First-principles data

1. tetragonal LaRu2Si2 (space group I4/mmm, tetragonal): PBEsol phonon-limited resistivity at 300 K 15.4 μΩ cm
2. hexagonal In2PI (space group P-6m2, hexagonal): LDA (VWN) computed smallest direct gap 0.721 eV
3. monoclinic Li2Mn3B2O7 (space group Cc, monoclinic), double counting: following, kelvin: 600: PBEsol+DMFT at 600 K magnetic ions' share of the states at the poorer edge of the gap by DMFT, taken as 0 if there is no gap or a wide band sets it 25 %
4. hexagonal Rb2Gd3AsS4 (space group P6_3/mmc, hexagonal): PBE largest atomic moment 6.89 μB, magnetisation 0.00 T, lead of parallel spins over the best other order -4 meV per magnetic atom
5. cubic TiO2 (space group Fm-3m, cubic): PBEsol volume 9.1 Å³/atom; vs lab value: TiO2 (P42/mnm): volume 10.41 Å³/atom (diffraction)
6. bcc Ba: RPBE volume 58.6 Å³/atom; vs lab value: volume 63.44 Å³/atom (300 K, diffraction)
7. orthorhombic TaRhGe (space group Pnma, orthorhombic): PBE volume 15.6 Å³/atom
8. TiTa2C3 (space group P-3m1): PBEsol density 11.62 g/cm³, mean distance to the nearest neighbour 2.192 Å, lattice constant a 3.113 Å, lattice constant c 7.592 Å, mean distance from the Ti site to its 6 nearest neighbours 2.180 Å
9. monoclinic CdSiO3 (space group C2/c, monoclinic): r2SCAN shear modulus 39 GPa, Young's modulus 103 GPa
10. antifluorite Rb2Te: PET-OMAD-S (machine-learned potential) volume 49.9 Å³/atom
11. cubic K2CoMnF6 (space group Fm-3m, cubic): r2SCAN+U volume 14.0 Å³/atom
12. cubic La6Pd13Cd4 (space group Im-3m, cubic): r2SCAN, quasi-harmonic to first order mean linear thermal expansion at 300 K by r2SCAN 13.4 10⁻⁶/K, mean linear thermal expansion from 300 to 1000 K by r2SCAN 13.7 10⁻⁶/K, mean Grüneisen parameter at 300 K by r2SCAN 2.00, thermal pressure coefficient at 300 K by r2SCAN 3.86 MPa/K
13. monoclinic GaAlO3 (space group C2/m): PBEsol lattice constant a 12.11 Å, lattice constant b 3.000 Å, lattice constant c 5.718 Å
14. purple gold (AuAl2): WC volume 18.4 Å³/atom; vs lab value: volume 18.00 Å³/atom (diffraction)
15. 4H-SiC:Al,Sn ([Al] = 10^17.55 cm⁻³, [Sn] = 10^16.2 cm⁻³, growth temperature 1500 °C, anion share 0.8): VASP (PBEsol with hybrid band edges) (remark: in holes, at the solubility limit) log10 of the doping limit per cm³ 16.76
16. cubic InBF4 (space group P2_13, cubic): r2SCAN energy of formation -2.71 eV/atom
17. cubic MgIrAl (space group F-43m, cubic): a learned potential, quasi-harmonic to first order, on a structure that the potential relaxed and DFT didn't mean linear thermal expansion at 300 K by a learned potential 8.6 10⁻⁶/K, mean linear thermal expansion from 300 to 1000 K by a learned potential 9.4 10⁻⁶/K, mean Grüneisen parameter at 300 K by a learned potential 1.36, thermal pressure coefficient at 300 K by a learned potential 2.87 MPa/K, thermal expansion along a at 300 K by a learned potential 8.6 10⁻⁶/K, thermal expansion along b at 300 K by a learned potential 8.6 10⁻⁶/K
18. rhombohedral Li2SrCa2O4 (space group R3m, rhombohedral): r2SCAN net moment 0.00 μB/atom
19. SrH2 (space group Fm-3m): r2SCAN+rVV10 net moment 0.00 μB/atom
20. hexagonal Ba3SnTa2O9 (space group P6_3/m, hexagonal): r2SCAN+rVV10 energy of formation -2.99 eV/atom
21. tetragonal YSnTe2Se2 (space group P4/nmm, tetragonal): r2SCAN+rVV10, from the optical spectrum plasma energy of the free electrons 5.18 eV
22. tetragonal LuNi2B2C (space group I4/mmm, tetragonal): PET-OMAD-S (machine-learned potential) bulk modulus 192 GPa
23. ScAlN2 (space group P3m1), +2.4% biaxial strain in the (0001) plane, other dimensions held: SevenNet-l3i5 (machine-learned potential) lowest optical phonon at the zone centre (negative if imaginary) 196.4 cm⁻¹
24. tetragonal CaRu2Be2 (space group I4/mmm, tetragonal): r2SCAN density 5.71 g/cm³, cohesive energy 4.42 eV/atom, states at Fermi level 0.74 per eV per atom